DFT results

cassiterite (stannic oxide)
functional: HSEsol
bulk modulus: 224 GPa
experimental value: bulk modulus 218 GPa (rutile, K' assumed 7)

Hg$_2$Mn$_4$Ba$_3$As$_4$ (#164)
functional: r²SCAN
bulk modulus: 46 GPa

alpha-Sn (Fd-3m)
functional: r2SCAN+rVV10
bulk modulus: 45 GPa
experimental value: bulk modulus 42.6 GPa (α (diamond cubic))

LiNbRuSi (F-43m)
functional: PBEsol
bulk modulus: 194 GPa

CoNiTe$_2$ (#72)
functional: r2SCAN+rVV10
bulk modulus: 36 GPa

IrCoNb (#194)
functional: r²SCAN
bulk modulus: 261 GPa

TiVMoGa (F-43m)
functional: r²SCAN
bulk modulus: 162 GPa

PdAgSb4 (P4/mmm)
functional: PBEsol
bulk modulus: 84 GPa

ZrK$_2$S$_4$ (#61)
functional: r2SCAN+rVV10
bulk modulus: 26 GPa

Ti$_9$O$_2$N$_4$ (#165)
functional: r²SCAN
bulk modulus: 231 GPa

Mg$_4$O$_3$F$_2$ (#12)
functional: PBEsol
bulk modulus: 114 GPa

breyite (CaSiO3) (P-1)
functional: r²SCAN
bulk modulus: 83 GPa
experimental value: CaSiO3 (perovskite, Pm-3m): bulk modulus 246 GPa (298 K, extrapolated to zero pressure (unquenchable phase), K0' fixed at 4, XRD compression)

Rb2SrV4O12 (P4/nbm)
functional: r2SCAN+U
bulk modulus: 44 GPa

Sc4Rh2PtZn (R-3m)
functional: r²SCAN
bulk modulus: 130 GPa

cubic perovskite gadolinium orthoaluminate
functional: r²SCAN
bulk modulus: 222 GPa
experimental value: GdAlO3 (orthorhombic perovskite, Pnma): bulk modulus 191 GPa (single crystal, single-crystal XRD)

GaGeSe (#166)
functional: r2SCAN+rVV10
bulk modulus: 38 GPa